First-principles data

orthorhombic BaTe2O6 in Cmcm
functional: diffusion Monte Carlo on cohesion (with LDA's fixed nodes, against r2SCAN)
diffusion Monte Carlo correction to the cohesive energy: -0.26 eV per atom

orthorhombic Lu2CoB6 in Pbam
functional: r²SCAN
Fermi-level DOS projected onto Lu 5d orbitals (per eV per Lu atom): 0.27
Fermi-level DOS projected onto Lu 4f orbitals (per eV per Lu atom): 0.007
Fermi-level DOS projected onto Co 3d orbitals (per eV per Co atom): 0.54
Fermi-level DOS projected onto B 2p orbitals (per eV per B atom): 0.11

monoclinic Tl2SnPbSe3 in Cm
functional: HSE
theoretical E_gap: 0.6 eV

monoclinic SrIn2Sn in P2_1/m
functional: r²SCAN
5s orbital population per In atom (occupied states): 1.3
occupied In 5s band center relative to the Fermi level: -5.50 eV
5p orbital population per In atom (occupied states): 2.2
occupied In 5p band center relative to the Fermi level: -2.89 eV
5s orbital population per Sn atom (occupied states): 1.4
occupied Sn 5s band center relative to the Fermi level: -7.73 eV

triclinic C20H28CoN4O12 in P-1
functional: r2SCAN+rVV10
Curie-Weiss temperature θCW: -0.16 K

orthorhombic Mg8RuPd2 in Immm
functional: r²SCAN
R at λ = 450 nm: 58 %
R at λ = 550 nm: 65 %
R at λ = 633 nm: 61 %
R at λ = 650 nm: 61 %

cubic SrCaMgGa in F-43m
functional: r²SCAN
remark: metallic, and in good metals electrons carry most of the heat
B/G: 1.53
vl: 4.21 km/s
speed of sound (transverse waves): 2.49 km/s
average sound velocity: 2.75 km/s
Debye temp.: 265 K
minimum lattice thermal conductivity: 0.53 W/(m·K)

RbTaSBr4 in C2
functional: r2SCAN+rVV10
first-neighbor distance r(Ta–S): 2.16 Å
first-neighbor distance r(Ta–Br): 2.52 Å
first-neighbor distance r(Rb–Br): 3.56 Å

orthorhombic Ti2CuAl3 in Cmmm
functional: vdW-DF3-opt1
electronic DOS in a window of about ±0.2 eV centered on the Fermi energy: 0.541 states/eV per atom

tetragonal MoWO6 in P4/n
functional: r²SCAN
remark: doubtful: the cell and its end members may not have kept one structure
E_mix (ref. WO3 and MoO3, both P4/ncc): 4.904 meV/atom

L12 TaRh3
functional: r²SCAN
zero-point volume expansion: 0.28 % of volume
average atomic volume at 300 K: 14.53 Å^3/atom
crystal density (300 K): 13.99 g cm⁻³
B_static: 285 GPa
bulk modulus B at 0 K: 282 GPa
bulk modulus B at 300 K: 277 GPa
observed: volume 14.38 Å³/atom (diffraction)

Mg5NiZn4 in P4/mmm
functional: r²SCAN
bulk resistivity times mean free path along the axis where the product is largest: 12.7 ×10⁻¹⁶ Ω m²

hexagonal CaCuSb in P6_3/mmc, mobile electrons
functional: r2SCAN+SOC
remark: The undoped crystal's own electrons and holes change the coefficient by 10 μV/K or more up to 10²⁰ per cm³ at 300 K, up to 10²¹ at 600 K and up to 10²¹ at 900 K, and the second set's often at heavier doping and lower temperature too. Those values hang on the overlap, and on giving electrons and holes the same relaxation time. r2SCAN can close a real gap. HSE06 gives these bands a gap of 0.11 eV
highest power factor normalised by the relaxation time at 300 K with a Seebeck coefficient of magnitude no less than 100 microvolts per K: 35 ×10¹⁰ W/(m K² s)

AgI3O8 in Pnc2
functional: HSE
theoretical E_gap: 3.7 eV

tetragonal La2Hf2O5Se2 in I4/mmm
functional: r²SCAN
elastic stiffness constant C11: 226 GPa
elastic stiffness constant C12: 71.7 GPa
elastic stiffness constant C13: 76.6 GPa
elastic stiffness constant C33: 138 GPa
elastic stiffness constant C44: 38.6 GPa
elastic stiffness constant C66: 92.7 GPa

Cs2ThBr6 in Fm-3m
functional: r2SCAN+rVV10
volume: 38 Å^3/atom